Calculated properties

With DFT (r2SCAN), we obtain for monoclinic FrTlF<sub>2</sub> in C2/m an energy above hull of 10 meV/atom, a density of 7.29 g/cm³ and a formation energy with spin-orbit coupling of -2.280 eV/atom.
With r2SCAN+rVV10, we obtain for orthorhombic RbLaTeCl<sub>2</sub> in Cmcm an energy above hull of 80 meV/atom, a cohesive energy of 4.30 eV/atom, a density of 3.89 g/cm³ and a formation energy with spin-orbit coupling of -2.259 eV/atom.
With r2SCAN+rVV10, we obtain for orthorhombic K<sub>6</sub>TeBr<sub>4</sub> in Cmcm an energy above hull of 34 meV/atom, a cohesive energy of 3.00 eV/atom, a density of 2.74 g/cm³ and a formation energy with spin-orbit coupling of -1.731 eV/atom.
With r2SCAN+U, we obtain for tetragonal BaGdNiFeO<sub>5</sub> in P4mm an energy above hull of 33 meV/atom and a density of 6.97 g/cm³.
Calculations on monoclinic Ba<sub>2</sub>NiCl<sub>6</sub> in P2<sub>1</sub>/c with r2SCAN+U+rVV10 yield an energy above hull of 11 meV/atom and a density of 3.83 g/cm³.
Calculations on tetragonal TlInNpCl<sub>6</sub> in P4<sub>2</sub>nm with r2SCAN+U yield an energy above hull of 143 meV/atom and a density of 3.88 g/cm³.
Calculations on cubic HeAs<sub>2</sub>O<sub>3</sub> in Fd-3m with r2SCAN+rVV10 yield an energy above hull of 14 meV/atom, a cohesive energy of 3.51 eV/atom and a density of 3.83 g/cm³.
Calculations on monoclinic Tl<sub>2</sub>CuHgBr<sub>6</sub> in C2/m with r2SCAN+U+rVV10 yield an energy above hull of 28 meV/atom, a density of 6.25 g/cm³ and a formation energy with spin-orbit coupling of -0.628 eV/atom.
Calculations on KPbRhCl6 in P-31c with r2SCAN+rVV10 yield an energy above hull of 66 meV/atom, a cohesive energy of 3.33 eV/atom, a density of 3.66 g/cm³ and a formation energy with spin-orbit coupling of -1.329 eV/atom.
With DFT (r2SCAN), we obtain for monoclinic CeTm<sub>3</sub>S<sub>6</sub> in P2<sub>1</sub>/m (remark: One compound that might be among its lowest competing phases, CeTmS3 (from the Materials Project, space group Pnma, with 60 atoms in its primitive cell), went uncalculated, so the energy above the hull may be too low) an energy above hull of 0.0 meV/atom.
Calculations on monoclinic RuAg2SrF8 in P2/m with DFT (r2SCAN) yield an energy above hull of 45 meV/atom, a cohesive energy of 4.01 eV/atom and a density of 5.20 g/cm³.
Calculations on monoclinic C<sub>10</sub>H<sub>10</sub>Cl<sub>2</sub>N<sub>2</sub>O<sub>4</sub> in P2<sub>1</sub>/c with r2SCAN+rVV10 yield an energy above hull of 241 meV/atom, a cohesive energy of 4.83 eV/atom and a density of 1.87 g/cm³.
Calculations on tetragonal LaAgOS in P4bm with DFT (r2SCAN) yield an energy above hull of 0.0 meV/atom, a cohesive energy of 5.38 eV/atom and a density of 6.44 g/cm³. In the lab, LaAgOS (P4/nmm) shows a density of 6.3 g/cm³ (directly measured, not from X-ray cell, measured density).
Calculations on LiAuF5 in P-1 with DFT (r2SCAN) yield an energy above hull of 27 meV/atom, a cohesive energy of 3.07 eV/atom, a density of 5.15 g/cm³ and a formation energy with spin-orbit coupling of -1.757 eV/atom.
With r2SCAN+rVV10, we obtain for monoclinic Sr<sub>3</sub>Ca<sub>2</sub>Bi<sub>4</sub> in P2<sub>1</sub>/c an energy above hull of 5 meV/atom, a cohesive energy of 3.35 eV/atom, a density of 6.25 g/cm³ and a formation energy with spin-orbit coupling of -1.060 eV/atom.
With DFT (r2SCAN), we obtain for tetragonal Ra<sub>2</sub>AuInO<sub>4</sub> in P4/mmm an energy above hull of 0.0 meV/atom, a cohesive energy of 4.54 eV/atom, a density of 9.01 g/cm³ and a formation energy with spin-orbit coupling of -2.026 eV/atom.
With DFT (r2SCAN), we obtain for monoclinic Ca<sub>3</sub>HfZr<sub>2</sub>N<sub>6</sub> in C2/m an energy above hull of 1 meV/atom, a cohesive energy of 6.18 eV/atom, a density of 5.93 g/cm³ and a formation energy with spin-orbit coupling of -1.783 eV/atom.
With r2SCAN+U, we obtain for V3O3(PO4) in R3m an energy above hull of 20 meV/atom and a density of 3.82 g/cm³.
Calculations on triclinic C<sub>6</sub>H<sub>4</sub>F<sub>8</sub>N<sub>2</sub>P<sub>4</sub> in P-1 with r2SCAN+rVV10 yield an energy above hull of 216 meV/atom, a cohesive energy of 4.71 eV/atom and a density of 2.01 g/cm³.
Calculations on InNbO4 in Pnc2 with DFT (r2SCAN) yield an energy above hull of 24 meV/atom, a cohesive energy of 5.85 eV/atom and a density of 6.19 g/cm³.
With r2SCAN+rVV10, we obtain for triclinic C<sub>8</sub>HCsN<sub>4</sub>O<sub>2</sub> in P-1 an energy above hull of 283 meV/atom, a cohesive energy of 5.81 eV/atom and a density of 2.33 g/cm³.
With r2SCAN+rVV10, we obtain for K6CoS4 in P63mc an energy above hull of 0.0 meV/atom, a cohesive energy of 3.26 eV/atom and a density of 2.27 g/cm³.
Calculations on monoclinic Cs<sub>2</sub>UCd<sub>2</sub>As<sub>4</sub> in C2/m with r2SCAN+rVV10 yield an energy above hull of 72 meV/atom, a cohesive energy of 3.09 eV/atom, a density of 6.31 g/cm³ and a formation energy with spin-orbit coupling of -0.613 eV/atom.
Calculations on trigonal Cs<sub>3</sub>CaGe<sub>2</sub>Br<sub>9</sub> in P-3m1 with r2SCAN+rVV10 yield an energy above hull of 23 meV/atom, a cohesive energy of 3.29 eV/atom and a density of 4.19 g/cm³.
With r2SCAN+rVV10, we obtain for rhombohedral CdAlSbS in R3m an energy above hull of 36 meV/atom, a cohesive energy of 3.29 eV/atom, a density of 4.51 g/cm³ and a formation energy with spin-orbit coupling of -0.555 eV/atom.
With r2SCAN+U, we obtain for monoclinic Mn<sub>6</sub>O<sub>11</sub>F in Cm an energy above hull of 30 meV/atom and a density of 5.08 g/cm³.
With DFT (r2SCAN), we obtain for monoclinic CdHf(PO<sub>4</sub>)<sub>2</sub> in C2/m an energy above hull of 27 meV/atom, a cohesive energy of 5.72 eV/atom, a density of 5.13 g/cm³ and a formation energy with spin-orbit coupling of -2.645 eV/atom.
Calculations on monoclinic AgTh<sub>2</sub>(PO<sub>4</sub>)<sub>3</sub> in Cc with DFT (r2SCAN) yield an energy above hull of 0.0 meV/atom, a cohesive energy of 6.20 eV/atom, a density of 5.95 g/cm³ and a formation energy with spin-orbit coupling of -2.918 eV/atom.
Calculations on monoclinic Ag<sub>2</sub>NiF<sub>8</sub> in P2<sub>1</sub>/c with r2SCAN+U yield an energy above hull of 0.0 meV/atom and a density of 4.89 g/cm³.
With r2SCAN+rVV10, we obtain for monoclinic BaYAlSe<sub>4</sub> in P2<sub>1</sub>/m an energy above hull of 64 meV/atom, a cohesive energy of 4.87 eV/atom and a density of 4.88 g/cm³.
Calculations on monoclinic ScV(PO<sub>4</sub>)<sub>2</sub> in C2/m with r2SCAN+U yield an energy above hull of 31 meV/atom and a density of 3.51 g/cm³.
Calculations on triclinic ScPSe<sub>3</sub>S in P-1 with r2SCAN+rVV10 yield an energy above hull of 8 meV/atom, a cohesive energy of 4.07 eV/atom and a density of 3.89 g/cm³.